Simulation summary

Q: What does DFT-r2SCAN give for UO3 in Pm-3m?
A: The volume per atom is 18 Å3/atom.
In the lab, UO3 (Pm-3m) shows a volume of 18.06 Å³/atom (diffraction).

Q: What does r2SCAN+rVV10 give for La1 Rb1 S1 Se1 in R3m (evaluated at temperature T = 300 K)?
A: The wavenumber below which vibrational modes carry 50% of the heat current is 51 cm-1 and the wavenumber below which vibrational modes carry 90% of the heat current is 96 cm-1.

Task: estimate the DFT-r2SCAN result for Zr5S7 in P-1.
Answer: net magnetization 0.0 μB per atom

Q: What does r2SCAN+U give for ZnNiF6 in R-3?
A: The energy above the hull (EAH) is 0.0 meV/atom and the density is 4.47 g/cm3.

Task: estimate the r2SCAN+rVV10 result for I-42d MgGeAs2(100) on P63/mmc MoTe2(0001).
Answer: work per unit area to separate the interface into two free surfaces 0.29 J m⁻², minimum distance across the interface d_min 3.13 angstrom and interface dipole potential step ΔV 0.19 eV

Q: What does r2SCAN+rVV10 give for C5H11NO2S in C2/c?
A: The electron effective mass is 1.80 m_e.

Q: What does r2SCAN+rVV10 give for Cs1 Li1 Np2 Te4 in Cmcm?
A: The net magnetization is 0.0 μB per atom.

Task: estimate the DFT-r2SCAN result for La1 O19 Ta7 in P-6c2.
Answer: vibrational free energy at 50 K 69 meV/atom, vibrational free energy at 100 K 68 meV/atom, vibrational free energy at 200 K 58 meV/atom, vibrational free energy at 298 K 41 meV/atom, vibrational free energy at 600 K -45 meV/atom and vibrational free energy at 1000 K -215 meV/atom

Task: estimate the DFT-r2SCAN result for In5 Ta1 Zr6 in Cmmm.
Answer: interband contribution to ε_2 at 0.5 eV 72, interband contribution to ε_2 at 0.75 eV 44, interband contribution to ε_2 at 1 eV 33, interband contribution to ε_2 at 1.25 eV 28, interband contribution to ε_2 at 1.5 eV 24 and interband contribution to ε_2 at 2 eV 21

Q: What does DFT-r2SCAN give for Cr1 Pt8 in I4/mmm?
A: The reflectance (λ = 450 nm) is 65 %, the reflectance (λ = 550 nm) is 70 %, the reflectance (λ = 633 nm) is 72 % and the reflectance (λ = 650 nm) is 73 %.

Q: What does DFT-HSE06 give for Ag3 Li1 Sc4 in P4/mmm (remark: without LO-TO splitting)?
A: The maximum zone-center phonon frequency (no LO-TO splitting) is 373 cm-1.

Q: What does r2SCAN, against HSE06's band edges give for H(i) in ordered AlSb0.5P0.5 in I-42d?
A: The position of the defect's donor level below E_CBM is 1.01 eV, the acceptor level above the VBM is 0.80 eV, the depth of the defect's deepest level from the nearer band edge is 0.80 eV and the defect formation energy of interstitial hydrogen in the +1 charge state for E_F at the top of the valence band is 1.03 eV.

Task: estimate the r2SCAN+rVV10 shifted to the HSE06 gap result for As4 Si1 Te7 in P-3m1.
Answer: calculated blueshift of the absorption onset from the bandgap 0.04 eV, direct optical absorption onset E_onset at 10 μm⁻¹ 0.50 eV, absorption coefficient at 589 nm from direct transitions 130 per μm and ideal PCE at 0.5 μm absorber thickness (direct transitions only) 6.4 %

Task: estimate the DFT-r2SCAN result for Bi2 O6 S1 in C2/c (evaluated at temperature T = 300 K).
Answer: median mean free path of heat carriers 2.1 nm, median v_g (heat carriers) 1.8 km s⁻¹ and median phonon scattering time for heat-carrying modes 1.9 ps

Task: estimate the DFT-r2SCAN result for Mg2 Ni3 Sc3 in P6_3/mcm.
Answer: optical dielectric constant (real part, 633 nm) -6.9 and imaginary part of the dielectric function at 633 nm 17

Q: What does MACE-MPA-0+D3(BJ) (machine-learned potential) give for S1 Se1 Tl1 in P2_1/c (at 3 GPa)?
A: The volume per atom is 25 Å3/atom.

Task: estimate the r2SCAN+rVV10 result for the (10-10) surface of MgZnSe2 in P3m1 (ending in MgSe over ZnSe, from the bulk band edges).
Answer: surface IP 5.9 eV

Q: What does r2SCAN with HSE06 band edges give for K(Ba) in Ba2 C6 Ca1 N6 O6 in R-3 (chemical potential limit: equilibrium with host decomposition phases) (remark: further charges may be stable)?
A: The E_f(q = 0, E_F = E_VBM) is 2.44 eV and the E_f(q = -1, E_F = E_VBM) is 3.85 eV.

Task: estimate the a fit to the RPA's screening (on r2SCAN's bands) result for NaTaS2 in P63/mmc.
Answer: range-separation parameter of the model dielectric function 1.30 Å⁻¹

Q: What does r2SCAN+SOC give for ordered Ga0.5Al0.5Sb in I-42d (remark: The undoped crystal's own electrons and holes change the coefficient by 10 μV/K or more up to 10¹⁸ per cm³ at 900 K, and the second set's often at heavier doping and lower temperature too. Those values hang on the gap, and on giving electrons and holes the same relaxation time. r2SCAN usually makes a gap too narrow. HSE06 gives these bands a gap of 1.23 eV)?
A: The intrinsic carrier density at 600 K is 5.1e+15 per cm³ and the intrinsic carrier density at 900 K is 2.2e+17 per cm³.

Task: estimate the DFT-r2SCAN result for Cu2BeSiS4 in P-42m.
Answer: calculated E_g (direct) 1.55 eV

Q: What does r2SCAN+SOC give for Al1 La1 O4 Sr1 in I4mm?
A: The spin-orbit-induced spin splitting in the valence band is 49 meV and the spin splitting of the conduction band is 0.00 meV.

Task: estimate the r2SCAN+rVV10 shifted to the HSE06 gap result for C11H17NO in C2.
Answer: principal refractive index at 589 nm (47° from a) 1.58, index of refraction along b at a wavelength of 589 nm 1.71 and refractive index n for 589 nm light polarised at 25° to the c axis 1.76

Task: estimate the DFT-r2SCAN result for Co1 Fe1 Ir2 Nb2 Zn2 in P-4m2.
Answer: orbital-resolved DOS at E_F for Nb 4d (eV⁻¹ per Nb atom) 0.40, orbital-resolved DOS at E_F for Fe 3d (eV⁻¹ per Fe atom) 1.46, orbital-resolved DOS at E_F for Co 3d (eV⁻¹ per Co atom) 0.45, orbital-resolved DOS at E_F for Ir 5d (eV⁻¹ per Ir atom) 0.33 and orbital-resolved DOS at E_F for Zn 3d (eV⁻¹ per Zn atom) 0.014

Q: What does r2SCAN+rVV10 give for face-centered cubic Au(110) deposited on orthorhombic Ba2In2O5(100)?
A: The minimum distance across the interface d_min is 2.08 angstrom and the interface dipole potential step ΔV is -0.0464 eV.

Task: estimate the DFT-r2SCAN result for N1 O2 Ta2 in P-6c2.
Answer: enthalpy of formation -2.2 eV atom⁻¹

Task: estimate the HSE06+SOC result for Ga2 Te3 in Cc.
Answer: intrinsic thermopower at 600 K -92 uV/K and intrinsic thermopower at 900 K -127 uV/K

Task: estimate the r2SCAN+rVV10 result for amorphous ZnO-doped SiO2 (14 mol% ZnO) (remark: a learned potential made the glass; this method failed its lab check; its conductivities tend to be low).
Answer: k_AF (T = 300 K) 0.879 W/m·K and thermal diffusivity α at 300 K 0.509 mm²/s

Q: What does DFT-r2SCAN give for double perovskite La2MgZrO6?
A: The energy above the hull (EAH) is 4 meV/atom, the cohesive energy E_c is 6.83 eV atom⁻¹ and the density is 6.13 g/cm3.

Task: estimate the DFT-HSE06 result for Ca1 O4 Ru1 in P-1.
Answer: enthalpy of formation -1.6 eV atom⁻¹

Q: What does r2SCAN+rVV10 give for C6H9FO4 in P2_12_12_1?
A: The first-neighbor distance r(H–O) is 0.98 angstrom, the first-neighbor distance r(C–H) is 1.09 angstrom, the first-neighbor distance r(C–O) is 1.21 angstrom and the first-neighbor distance r(C–F) is 1.42 angstrom.

Task: estimate the r2SCAN+rVV10 result for Au7 Pd5 in C2/m.
Answer: shear modulus μ 47 GPa and modulus of elasticity in tension 129 GPa